formula	space group	system	method	remark	result	observed
monoclinic TaTe2	C2/m	V_Te[0] defect, Te-rich chemical potentials, position 4i, (x, y, z) = (0.29, 0, 0.38)	r2SCAN+rVV10	-	defect formation energy without geometry optimisation 2.84 eV; change in total magnetic moment 0.0 μB	-
rhombohedral Hf3MnFe8	R3m	-	r2SCAN meta-GGA	-	d ln μ/d ln V of the magnetic moment μ 0.92; B 156 GPa	-
monoclinic LiCo(SeO4)2	C2/m	-	r2SCAN+U	-	separation of the two highest valence bands in the VBM spin channel 0.12 eV	-
CaWO4	I41/a	interstitial O	r2SCAN with HSE06 band edges	further charges may be stable	donor level (+/0) above Ev 1.12 eV; donor level (+/0) below Ec 4.56 eV; double acceptor level (-/2-) above Ev 3.20 eV; double acceptor level (-/2-) below Ec 2.49 eV	-
full-Heusler Co2FeGa	-	-	r2SCAN meta-GGA	-	ΔEf -0.27 eV/atom	formation enthalpy -103 kJ/mol, or -0.267 eV per atom (at 298 K, by direct synthesis calorimetry)
orthorhombic NbIBr3	Immm	-	r2SCAN+rVV10	-	energy above hull (E_hull) 4 meV/atom; E_coh per atom 3.48 eV/atom; crystal density 4.93 g/cm^3; DFT+SOC formation energy -0.936 eV/atom	-
monoclinic InGaZnO4	P2/m	Si_Ga–Sn_Ga, atomically ordered alloy	HSE06 hybrid DFT	-	pairing energy (Fermi energy at the valence band edge, positive means attraction) -0.32 eV; pairing energy (Fermi energy at mid-gap, positive means attraction) -0.32 eV; pairing energy (Fermi energy at the conduction band edge, positive means attraction) -0.32 eV; pairing energy (neutral defects, positive means attraction) -0.32 eV	-
Ba2Pd12As7	P-3	-	r2SCAN meta-GGA	-	EFG Vzz (Ba) 2.21 ×10²¹ V/m²; η of the EFG at Ba 0.00; magnitude of CQ(Ba) 12.6 MHz; highest nuclear quadrupole resonance frequency of barium 6.31 MHz	-
SrAlB3O7	Cmme	-	r2SCAN meta-GGA	-	magnitude of CQ(Al) 14.8 MHz; highest nuclear quadrupole resonance frequency of aluminum 4.28 MHz	-
rhombohedral Nb4W2CoNi	R-3m	-	r2SCAN meta-GGA	-	volume per atom 15.9 A^3/atom	-
tetragonal Pd2CoAu	P4/mmm	-	PET-OMat-S (machine-learned potential)	-	lowest zone-center optical phonon frequency (negative if imaginary) 75.77 cm^-1	-
trigonal CsHgRhF6	P312	-	r2SCAN meta-GGA	-	NN Rh–F separation 1.98 Å; NN Hg–F separation 2.33 Å; NN Cs–F separation 2.98 Å	-
orthorhombic Nb2TiVS8	Cmmm	-	optB86b-vdW+U	-	N(E) within ~0.4 eV of EF 0.593 states/eV per atom	-
orthorhombic MgRhAuZn	Pmmm	-	r2SCAN meta-GGA	-	density of states at the Fermi level 0.23 per eV per atom	-
monoclinic Ca2Mn2P2N	C2/m	-	r2SCAN meta-GGA	metallic, and in good metals electrons carry most of the heat	bulk/shear modulus ratio 1.54; vl 5.95 km/s; transverse acoustic velocity 3.51 km/s; mean acoustic wave velocity 3.89 km/s; θ_Debye 449 K; minimum lattice thermal conductivity κ_min 1.1 W/(m K)	-
rhombohedral RbPt2O3	R-3m	-	r2SCAN meta-GGA	-	volume per atom 17.4 A^3/atom	-
TaSi2	P3112	Ca substituting for Ta, 1 in 9	GGA-PBEsol	-	N(E) within ~0.4 eV of EF 0.273 states/eV per atom	-
orthorhombic SrSn(111)/cubic SiGe(110)	-	-	r2SCAN+rVV10	-	shortest nearest-neighbour distance across the interface 2.61 Å; dipole-induced potential shift at the interface -1.63 eV	-
tetragonal CaLa	P4/nmm	-	r2SCAN meta-GGA	-	bulk modulus 20 GPa	-
CaZrTeO6	P-31c	-	r2SCAN meta-GGA	-	C11 242 GPa; C12 120 GPa; C13 56.1 GPa; C33 103 GPa; C44 45.0 GPa; C15 9.1 GPa	-
monoclinic Ba2Ca3Bi4	P2_1/c	-	r2SCAN+rVV10	-	modulus of rigidity 22.1 GPa; Young's modulus 54.1 GPa; Poisson ratio 0.23; crystal density 6.38 g/cm^3; B 33.0 GPa; elastic anisotropy index Aᵁ 0.19	-
WSi2N4/PtSeS vdW heterojunction	-	-	r2SCAN+rVV10	-	areal binding energy 17.8 meV Å⁻²; interface spacing 3.30 Å; interface dipole (ID) -0.175 eV	-
tetragonal Y2Sc3	I4/mmm	-	r2SCAN meta-GGA	-	Im ε_inter at ħω = 0.5 eV 61; Im ε_inter at ħω = 0.75 eV 41; Im ε_inter at ħω = 1 eV 31; Im ε_inter at ħω = 1.25 eV 28; Im ε_inter at ħω = 1.5 eV 21; Im ε_inter at ħω = 2 eV 12	-
Sr3PdAl3Si2	P-62m	-	r2SCAN meta-GGA	-	unscreened intraband plasma energy 2.86 eV; unscreened plasma energy (minimum over polarisation directions) 1.81 eV; lowest volume plasmon energy Ep 13.00 eV; αs (opaque sample) 48 %; T_vis of a 10 nm film 21 %; hyperbolic bandwidth 0.06 eV	-
gamma-Y2Si2O7	-	at T = 300 K	r2SCAN meta-GGA	-	frequency at 50% cumulative lattice thermal conductivity for 100 nm grains 91 cm^-1; frequency at 90% cumulative lattice thermal conductivity for 100 nm grains 269 cm^-1	-
monoclinic La3IrGa	C2/m	-	r2SCAN meta-GGA	-	NN La–Ir separation 2.84 Å; Ga–Ga nearest-neighbor distance 2.93 Å	-
orthorhombic KGaH2	Cmcm	V_H[0] defect, at the H-rich extreme	r2SCAN meta-GGA	-	defect formation energy without geometry optimisation 1.03 eV; change in total magnetic moment 1 μB	-
tetragonal Cu2ZnMnS4	I-42m	at T = 300 K	r2SCAN meta-GGA	-	median mean free path Λ of thermal energy carriers 150 nm; median phonon group velocity (heat-carrying modes) 2.5 km/s; median heat-carrier lifetime 58 ps	-
monoclinic Rb2W2O7	P2_1/c	-	r2SCAN meta-GGA	-	ΔEf -2.39 eV/atom	-
orthorhombic V2Co3Ni3	Pmmm	-	r2SCAN meta-GGA	-	Im ε_inter at ħω = 3 eV 24; Im ε_inter at ħω = 5 eV 6.3	-
Zn2(AsO4)(OH)	P-1	holes	r2SCAN with spin–orbit coupling	-	thermopower at 900 K for a doping level of 1e+18 cm⁻³ 815 uV/K; thermopower at 900 K for a doping level of 1e+19 cm⁻³ 617 uV/K; thermopower at 900 K for a doping level of 1e+20 cm⁻³ 418 uV/K; thermopower at 900 K for a doping level of 1e+21 cm⁻³ 220 uV/K	-
VCu5Al2	P4/mmm	-	r2SCAN meta-GGA	-	V 3d PDOS at EF (states/eV/V atom) 0.66; Cu 3d PDOS at EF (states/eV/Cu atom) 0.052; Al 3p PDOS at EF (states/eV/Al atom) 0.18	-